r2SCAN gives W2Mo3Si3 (Ibam) a volume of 14.2 Å³ per atom. r2SCAN gives LaRu2Ga3 (Cmcm) a reflectance (450 nm) of 43 %, a reflectance (550 nm) of 48 %, a reflectance (633 nm) of 56 % and a reflectance (650 nm) of 57 %. r2SCAN gives tetragonal SiS2 (I-42d) a volume of 22.4 Å³ per atom. Experiment gives it a volume of 21.34 Å³/atom (diffraction). r2SCAN+rVV10 predicts that Fm-3m CrN(100) on P-4m2 InGaAs2(001) [zincblende (100)] has a shortest distance across of 1.98 Å. PBEsol gives Co6Ge2Si (Amm2) a plasma energy (carriers by spin, each) of 1.6 eV, a states at Fermi level (carriers by spin, each) of 0.61 per eV per atom, an electron phonon coupling lambda (carriers by spin, each) of 0.57 and a transport electron phonon coupling (carriers by spin, each) of 0.57. r2SCAN+D3(BJ) gives yellow mercuric iodide (Cmc2_1) (external pressure of 0.5 GPa) a lowest optical phonon at the zone centre (negative if imaginary) of 12.52 cm⁻¹. perturbation theory (r2SCAN) predicts that Ba2(CN2)F2 (Cmce) (temperature: 900, bands: hse06, carriers: holes, doping: 19) has an electronic permittivity, as AMSET was given it of 3.0. HSE06 + SOC gives electrons in Sb2S3 (R-3m) a Seebeck coefficient at 300 K (doping 1e+18 per cm³) of -352 μV/K, a Seebeck coefficient at 300 K (doping 1e+19 per cm³) of -174 μV/K and a Seebeck coefficient at 300 K (doping 1e+20 per cm³) of -57 μV/K. HSE06 predicts that ScRhF6 (R-3) has an electronic permittivity of 2.58, a refractive index of 1.61, a birefringence of 0.033, a reflectance below the gap of 0.054 and an electronic polarisability of 8.71 Å³ per formula unit. r2SCAN+rVV10 predicts that amorphous Al56B44 oxynitride with 39% N (remark: a learned potential made the glass) has a density of 2.681 g/cm³, a Young's modulus of 134.403 GPa, a mean coordination of the cations of 3.757, a mean bond length of 1.694 Å and a formation energy of -2.164 eV/atom. r2SCAN+rVV10 predicts that BaAg2AuZn (I4mm) has a density of states within about 0.2 eV of the Fermi level of 0.393 states/eV per atom. r2SCAN + SOC predicts that conduction electrons in lithium orthogermanate (Cmcm) has a Seebeck coefficient at 300 K (doping 1e+18 per cm³) of -424 μV/K, a Seebeck coefficient at 300 K (doping 1e+19 per cm³) of -231 μV/K and a Seebeck coefficient at 300 K (doping 1e+20 per cm³) of -79 μV/K. HSE06 predicts that CdGe2O5 (P-1) has an electronic permittivity of 3.69, a refractive index of 1.92, a birefringence of 0.058, a reflectance below the gap of 0.099 and an electronic polarisability of 10.1 Å³ per formula unit. r2SCAN gives Tm2Cu2O5 (Pna2_1) a rms displacement along one axis at 298 K (Tm) of 0.068 Å, a rms displacement along one axis at 298 K (Cu) of 0.079 Å and a rms displacement along one axis at 298 K (O) of 0.078 Å. TASK predicts that VInSbF6 (P3) has a magnetic moment of 0.33 μB per atom. r2SCAN predicts that ZrTa2SiC2 (P6_3mc) has a formation energy of -0.75 eV per atom. r2SCAN predicts that Ca2IrZn (Amm2) has a nearest neighbours (Ir–Zn) of 2.46 Å, a nearest neighbours (Ca–Zn) of 2.99 Å and a nearest neighbours (Ca–Ir) of 3.00 Å. HSE06 + SOC predicts that Se (C2221) has a undoped conductivity over relaxation time (a, 900 K) of 6.2e-05 ×10¹⁸ per Ω m s, a undoped conductivity over relaxation time (b, 900 K) of 3.7e-05 ×10¹⁸ per Ω m s and a undoped conductivity over relaxation time (c, 900 K) of 6.4e-05 ×10¹⁸ per Ω m s. r2SCAN gives AgZn2GaO4 (I-42m) (at 300 K) a median free path (heat carriers) of 8.9 nm, a median speed (heat carriers) of 1.9 km/s and a median lifetime (heat carriers) of 4.1 ps. r2SCAN predicts that Y3Pd5Cu2 (P4/mbm) has a plasma frequency of 3.43 eV, a rms Fermi velocity of 4.47 ×10⁵ m/s, a resistivity times mean free path of 19.7 ×10⁻¹⁶ Ω m², a lowest plasma frequency of 2.73 eV, a highest plasma frequency of 4.52 eV and a resistivity times mean free path along best axis of 11.8 ×10⁻¹⁶ Ω m². r2SCAN + SOC predicts that Sr2MgBi2 (Cmc2_1) (remark: The undoped crystal's own electrons and holes change the coefficient by 10 μV/K or more up to 10¹⁸ per cm³ at 600 K and up to 10¹⁹ at 900 K, and the second set's often at heavier doping and lower temperature too. Those values hang on the gap, and on giving electrons and holes the same relaxation time. r2SCAN usually makes a gap too narrow. HSE06 gives these bands a gap of 0.47 eV) has a undoped conductivity over relaxation time (300 K) of 3.6e-05 ×10¹⁸ per Ω m s, a undoped conductivity over relaxation time (600 K) of 0.020 ×10¹⁸ per Ω m s and a undoped conductivity over relaxation time (900 K) of 0.21 ×10¹⁸ per Ω m s. PBEsol predicts that Sn4PN7 (R3) has a volume of 12.2 Å³ per atom. HSE06 predicts that VRuGe (P-6m2) (on the lattice of NbRuGe) has a lowest optical phonon at the zone centre (negative if imaginary) of 69.07 cm⁻¹. r2SCAN+rVV10 predicts that amorphous B76N24 (density 2.393 g/cm³) (remark: a learned potential made the glass) has a Young's modulus of 315.265 GPa, a mean coordination of 4.505, a mean bond length of 1.684 Å, a formation energy of -0.249 eV/atom and a pressure of -4.357 GPa. r2SCAN predicts that Ba2LaPtO6 (Fm-3m) has a magnetisation of 0.074 T and a spin polarisation at Fermi level of -99 %. HSE06 predicts that PbCuScSeS2 (Cmcm) has a theoretical band gap of 1.52 eV. r2SCAN+U gives PbMnNpO5 (P-1) an effective density of valence states at 300 K of 3.3e+20 per cm³, a distance to the next valence band of its spin of 0.01 eV and a distance to the valence top of the other spin of 1.04 eV. r2SCAN predicts that La2Au6Al3 (R-3c) has a mean Bader charge (La) of 1.70 e, a mean Bader charge (Au) of -1.36 e and a mean Bader charge (Al) of 1.59 e. r2SCAN+U gives a configurationally random alloy of CaCu3MnTi3O12 (Im-3) a volume of 9.9 Å³ per atom. r2SCAN+U gives MgNi2IrO6 (R3) a bulk modulus of 170 GPa. MS-PBEl predicts that AuAg3 (P-6m2) has a density of states within about 0.2 eV of the Fermi level of 0.290 states/eV per atom and a mean Fermi velocity of 12.54 10⁵ m/s. r2SCAN+rVV10 predicts that Ag3RuCl8 (C222) has an electrons per atom (filled shells, Ag 4d) of 9.7, a band centre from the Fermi level (filled shells, Ag 4d) of -2.68 eV, an electrons per atom (filled shells, Ru 4d) of 6.3, a band centre from the Fermi level (filled shells, Ru 4d) of -3.28 eV, an electrons per atom (filled shells, Cl 3p) of 5.4 and a band centre from the Fermi level (filled shells, Cl 3p) of -3.10 eV.